Computed values

Crystal & Space group & System & Theory & Remark & Result & expt. \\
\hline
Ca2Cu3ZnP4 & P-4m2 & - & r²SCAN & - & unscreened Drude plasma frequency ħω_p 4.59 eV; lowest of the three principal unscreened plasma energies 0.83 eV; lowest bulk plasmon energy 16.53 eV; opaque-surface solar absorptance α_sol 54 %; light transmittance τv of a 10 nm layer 39 %; hyperbolic bandwidth 0.98 eV & - \\
BaSr2La3N3O3 & Cm & - & r²SCAN & - & mass density 6.044 g/cm^3; mean NN distance 2.528 Å; cell parameter a 6.499 Å; unit-cell parameter b 11.30 Å; unit-cell edge length c 6.490 Å; angle between the a and c axes of the conventional cell 109.2 deg & - \\
Mg4Ag2In5 & P2/m & (10-1) face, In-terminated, with Mg beneath & r²SCAN & - & change in distance of the outermost In atoms from the slab midplane on relaxation -0.18 Å & - \\
La5Ge3S & P6_3/mcm & - & r²SCAN & - & ρ × λ (worst axis) 66.8 ×10⁻¹⁶ Ω m²; charge-current spin polarization Pj 75 % & - \\
Nb4Mn2In5 & P2/m & - & r²SCAN & - & mean Bader effective charge QB of Nb 0.66 e; mean Bader effective charge QB of Mn -0.59 e; mean Bader effective charge QB of In -0.29 e & - \\
BaPtGa3 & Cmcm & - & r²SCAN & - & hyperbolic bandwidth 0.00 eV; absorptive part ε2 of the interband dielectric function averaged from 800 to 2500 nm 43 & - \\
In14SnSb & Amm2 & - & r²SCAN & - & mean Bader effective charge QB of In 0.04 e; mean Bader effective charge QB of Sn -0.04 e; mean Bader effective charge QB of Sb -0.50 e & - \\
K3Y2CrSe6 & C2/m & - & r2SCAN+SOC & - & magnetic polarization J (spin only) 0.11 T & - \\
C4H11NO2Te & Pmn2_1 & at a pressure of 6 GPa & rVV10 & - & lowest zone-center optical phonon frequency (negative if imaginary) 60.44 cm-1 & - \\
silver bismuth telluride & I-42d & - & r2SCAN+rVV10 & - & average volume per atom 37.6 A^3/atom & AgBiTe2 (P-3m1): volume = 29.89 Å³/atom (diffraction) \\
Hf2ZnSi2 & C2/m & - & r²SCAN & - & E_f -0.62 eV per atom & - \\
Pb2Cu3O2(NO3)2(SeO3)2 & Cmc2_1 & - & r2SCAN+rVV10 & - & root-mean-square displacement of oxygen atoms along a at 298 K 0.153 Å; rms displacement of O along the b axis at 298 K 0.154 Å; r.m.s. amplitude of thermal vibration of O along the c-axis at T = 298 K 0.135 Å & - \\
Sr6CaH12 & R-3 & - & HSE06 & - & calculated band-gap energy 0.00 eV & - \\
Y3CuZn2 & Cmmm & - & r²SCAN & - & ⟨V_Bader⟩(Y) 17.3 Å^3; ⟨V_Bader⟩(Cu) 26.4 Å^3; ⟨V_Bader⟩(Zn) 26.8 Å^3 & - \\
Cs3As2Cl9 & P-3m1 & - & r2SCAN+rVV10 & - & mean Bader effective charge QB of Cs 0.88 e; mean Bader effective charge QB of As 1.36 e; mean Bader effective charge QB of Cl -0.60 e & - \\
MgGaF5 & C222_1 & Si_Ga defect & r2SCAN with HSE06 band edges & further charges may be stable & number of unpaired electrons in the +1 charge state 0.00; number of unpaired electrons in the 0 charge state 1 & - \\
Ni2CuGa2 & P4/mbm & - & r²SCAN & - & ρ × λ (worst axis) 14.5 ×10⁻¹⁶ Ω m² & - \\
CuTiSn2S5 & Cmc2_1 & - & r2SCAN+rVV10 & has imaginary modes; without LO-TO splitting & highest Γ-point phonon frequency 357 cm-1 & - \\
rubidium hexafluoromanganate(IV) & P6_3mc & T = 300 K & r2SCAN+U & - & a-axis κph within one 100 nm crystallite 0.78 W/m-K; grain-interior phonon thermal conductivity parallel to b at 100 nm grain size 0.78 W/m-K; lattice thermal conductivity along the c axis within a single 100 nm grain 0.63 W/m-K & - \\
TaNb2Ir & P4_2/mmc & - & r²SCAN & - & reflectivity (450 nm) 64 %; reflectivity (550 nm) 63 %; reflectivity (633 nm) 64 %; reflectivity (650 nm) 65 % & - \\
bixbyite Dy2O3(110)/cubic Si(110) interface & - & - & r2SCAN+rVV10 with HSE06 band edges & 4f levels left out & valence band offset (Dy2O3 relative to Si) -3.74 eV; conduction band offset (Dy2O3 relative to Si) 0.63 eV & - \\
InIrS & Pmn2_1 & - & r²SCAN & - & stiffness matrix element C11 189 GPa; stiffness matrix element C12 59.8 GPa; stiffness matrix element C13 87.6 GPa; stiffness matrix element C22 187 GPa; stiffness matrix element C23 87.1 GPa; stiffness matrix element C33 206 GPa & - \\
Sr5CaZn6 & Cmmm & - & r²SCAN & - & ε2 at 0.5 eV excluding the intraband (Drude) term 66; ε2 at 0.75 eV excluding the intraband (Drude) term 42; ε2 at 1 eV excluding the intraband (Drude) term 16; ε2 at 1.25 eV excluding the intraband (Drude) term 9.4; ε2 at 1.5 eV excluding the intraband (Drude) term 7.4; ε2 at 2 eV excluding the intraband (Drude) term 12 & - \\
KRaBiTeO6 & P4/nmm & - & r²SCAN & - & Vzz(K) 0.107 ×10²¹ V/m²; EFG asymmetry parameter η at the K site 0.00; magnitude of the K quadrupole coupling constant 0.156 MHz; frequency of the uppermost K NQR line 0.078 MHz; Vzz(Ra) -2.37 ×10²¹ V/m²; EFG asymmetry parameter η at the Ra site 0.00 & - \\
SiSeS & Cmmm & at 300 K & r2SCAN+rVV10 & - & a-axis κph within one 100 nm crystallite 0.77 W/m-K; grain-interior phonon thermal conductivity parallel to b at 100 nm grain size 0.55 W/m-K; lattice thermal conductivity along the c axis within a single 100 nm grain 16 W/m-K & - \\
Li4RuTcO6 & C2 & - & r²SCAN & - & avg. spin mag. moment per Ru (own + induced) 1.1 μ_B; avg. spin mag. moment per Tc (own + induced) 2.09 μ_B & - \\
CaMgAu2Zn2 & P-3m1 & - & r²SCAN & - & average volume per atom 19.5 A^3/atom & - \\
CaCd2In & Fm-3m & - & r²SCAN & - & calculated band-gap energy 0.00 eV & - \\
Fe3AuAl4 & P4/mmm & - & r2SCAN+SOC & - & Au orbital moment for magnetization along the a axis 0.007 μ_B & - \\
Co2NiGa4 & I4/mmm & - & r²SCAN & - & Vzz(Co) 2.49 ×10²¹ V/m²; EFG asymmetry parameter η at the Co site 0.75; magnitude of the Co quadrupole coupling constant 25.3 MHz; frequency of the uppermost Co NQR line 5.09 MHz; Vzz(Ni) 2.06 ×10²¹ V/m²; EFG asymmetry parameter η at the Ni site 0.00 & - \\
BeSnSb2 & I-42d & holes & r2SCAN+SOC & The undoped crystal's own electrons and holes change the coefficient by 10 μV/K or more up to 10¹⁹ per cm³ at 300 K, up to 10¹⁹ at 600 K and up to 10²⁰ at 900 K, and the second set's often at heavier doping and lower temperature too. Those values hang on the gap, and on giving electrons and holes the same relaxation time. r2SCAN usually makes a gap too narrow. HSE06 gives these bands a gap of 0.37 eV & S at carrier concentration 1e+18 cm⁻³ and T = 300 K 70 uV/K; S at carrier concentration 1e+19 cm⁻³ and T = 300 K 174 uV/K; S at carrier concentration 1e+20 cm⁻³ and T = 300 K 67 uV/K & - \\
Sr2MnN3 & P-1 & - & r²SCAN & - & rms vibrational amplitude of strontium along a single axis at T = 298 K 0.086 Å; rms vibrational amplitude of manganese along a single axis at T = 298 K 0.066 Å; rms vibrational amplitude of nitrogen along a single axis at T = 298 K 0.091 Å & - \\